Calculated properties

Crystal & Symmetry & experimental value & Functional & Result \\
\hline
tetragonal ZrHfCN & P4/mmm & - & PET-OMat-S (machine-learned potential) & V/N 12.3 Å³/atom \\
orthorhombic BiTeCl (bismuth telluride chloride) & Pnma & BiTeCl (P63mc): formation enthalpy -165.2 kJ/mol, or -0.5709 eV/atom (298 K, from decomposition vapour pressure data) & r²SCAN+rVV10 & formation energy from the elements -0.66 eV atom⁻¹ \\